When a neutral native Ca interstitial in CaLaAl2Si2 (space group P-3m1, no. 164) (24-atom cell) is calculated with GAM (remark: doubtful: it relaxed to a cell whose proportions differ from the given one's by over 8%), the density of electronic states g(E) within roughly 0.4 eV on either side of the Fermi level is 0.439 states/eV per atom. We ran r2SCAN+rVV10 on Sr5Bi2Te2S6 (space group P-3m1, no. 164) (at 300 K) and found that its median phonon MFP for thermal transport is 21 nm, its median group velocity of heat-carrying phonons is 1.7 km s⁻¹ and its thermal-conductivity-weighted median phonon lifetime is 13 ps. When Ba2BiCoO5 (space group Cmc21, no. 36) is calculated with r2SCAN+U, the Bader partial charge averaged over Ba sites is 1.56 e, the Bader partial charge averaged over Bi sites is 1.80 e, the Bader partial charge averaged over Co sites is 1.54 e and the Bader partial charge averaged over O sites is -1.29 e. When RuCoPbO6 (space group P312, no. 149) is calculated with DFT (PBEsol), the lowest optical phonon frequency at Γ (imaginary shown as negative) is 69.74 cm-1. We ran DFT (PBEsol) on silver nickel oxide (space group C2/c, no. 15) and found that its volume per atom is 11.2 A^3/atom. In the lab, AgNiO2 (R-3m) shows a volume of 11.45 Å³/atom (diffraction). When Hf2ZrGeO8 (space group I-42m, no. 121) is calculated with r2SCAN shifted to the HSE06 gap, the static index of refraction (electronic only) is 2.06, the clamped-ion dielectric permittivity ε(∞) is 4.24, the index of refraction at 589 nm is 2.09, the long-wavelength refractive-index anisotropy is 0.058, the birefringence at a wavelength of 589 nm is 0.062 and the constringence is 49. When holes in CaPO3F·2H2O (space group P-1, no. 2) is calculated with r2SCAN with spin–orbit coupling (remark: The holes are so heavy that they may hop rather than move in bands, which the calculation assumes), the Seebeck coefficient (1e+18 cm⁻³ doping, 900 K) is 814 μV K⁻¹, the Seebeck coefficient (1e+19 cm⁻³ doping, 900 K) is 616 μV K⁻¹, the Seebeck coefficient (1e+20 cm⁻³ doping, 900 K) is 417 μV K⁻¹ and the Seebeck coefficient (1e+21 cm⁻³ doping, 900 K) is 217 μV K⁻¹. When NbIr3 deposited on GaN(0001) is calculated with r2SCAN with HSE06 band edges (remark: this method failed its lab check), the Schottky barrier Φ_n is 1.57 eV and the Schottky barrier Φ_p is 1.58 eV. We ran r2SCAN meta-GGA on URh2B2C (space group I4/mmm, no. 139) and found that its magnetic moment is 0.00 Bohr magnetons per atom. We ran r2SCAN meta-GGA on Lu6Ge4O17 (space group P2/c, no. 13) and found that its frequency of the highest polar LO mode is 893 cm-1. When Na2Pb3ZrS6 (space group C2/m, no. 12) is calculated with r2SCAN meta-GGA, the energy above the convex hull is 29 meV per atom, the E_coh is 4.00 eV per atom, the density is 5.48 g/cm^3 and the ΔH_f (incl. SOC) is -1.100 eV per atom. When Pu2Au2In (space group P4/mbm) is calculated with r2SCAN meta-GGA (remark: not the ground state), the density of electronic states g(E) within roughly 0.2 eV on either side of the Fermi level is 1.269 states/eV per atom, the spin polarization ratio near the Fermi energy is 60.03 % and the largest local magnetic moment (spin contribution) is 5.029 μB. We ran r2SCAN meta-GGA on AgGa2Al (space group P3m1, no. 156) and found that its ω_p is 9.53 eV, its rms band velocity at the Fermi level is 13.0 ×10⁵ m/s, its electrical resistivity times electron MFP is 7.46 ×10⁻¹⁶ Ω m², its lowest free-carrier plasma energy is 9.27 eV, its maximum plasma frequency is 9.66 eV and its best-axis ρλ is 7.12 ×10⁻¹⁶ Ω m². We ran PET-MAD-S 1.6 (machine-learned potential) on Sn replacing Al in CuGa4Al (space group I4/mcm, no. 140) (1 in 4) and found that its substitutional energy is 0.82 eV. When AcTl3 (space group Pm-3m, no. 221) is calculated with r2SCAN meta-GGA, the imaginary part of the interband dielectric function at 3 eV is 5.4 and the imaginary part of the interband dielectric function at 5 eV is 5.4. We ran r2SCAN+rVV10 and r2SCAN on SrAs2O4 (space group C2) and found that its phonon frequency ω of the mode with the highest Raman intensity is 823 cm-1, its percentage of the total Raman spectral area in the strongest line is 18, its absolute Raman efficiency of the dominant peak is 120 ×10⁻⁹ per cm per sr, its spectrally integrated Raman efficiency (all bands) is 650 ×10⁻⁹ per cm per sr and its mean optical dielectric constant is 3.17. When C9H3Cl4NO2 (space group P212121, no. 19) is calculated with r2SCAN+rVV10, the avg. Bader vol. (C) is 8.3 Å³, the avg. Bader vol. (H) is 5.6 Å³, the avg. Bader vol. (O) is 17.6 Å³, the avg. Bader vol. (N) is 15.4 Å³ and the avg. Bader vol. (Cl) is 29.4 Å³. We ran PET-OMat-S (machine-learned potential) on V2Al (space group Cmcm) and found that its bulk modulus B is 149 GPa. We ran DFT (PBEsol) on BaScB2O6 (space group R-3, no. 148) (+2% uniaxial strain along [1-100], other dimensions held) and found that its density of electronic states g(E) within roughly 0.2 eV on either side of the Fermi level is 0.553 states/eV per atom, its E(ε) − E(0) is 2.491 meV per atom and its applied uniaxial stress (σ > 0 for tension) is 3.538 GPa. When PbCrPa2O8 (space group Cmmm, no. 65) is calculated with r2SCAN shifted to the HSE06 gap, the direct absorption onset at α = 10 μm⁻¹ is 0.82 eV and the photovoltaic efficiency limit of a 0.5 μm film from direct optical transitions is 22.2 %. We ran r2SCAN+rVV10 on Ca3Pd2Sb4 (space group C2/m, no. 12) and found that its real part of the dielectric function at 633 nm is -2.0 and its ε_2 at 633 nm is 17. We ran r2SCAN meta-GGA on Tm4Mn4Sn7 (space group I4/mmm, no. 139) and found that its E_f is -0.49 eV per atom. When a-Si–Sb–Te–Se (8 at.% Si, 22 at.% Sb, 46.9 at.% Te and 23.1 at.% Se) is calculated with a learned potential, the density is 5.217 g/cm^3, the number density is 29.332 atoms/nm³ and the average coordination number is 2.697. When FeTaNbO6 (space group P42nm, no. 102) is calculated with r2SCAN+U, the avg. Bader vol. (Fe) is 9.5 Å³, the avg. Bader vol. (Ta) is 9.0 Å³, the avg. Bader vol. (Nb) is 8.9 Å³ and the avg. Bader vol. (O) is 12.9 Å³.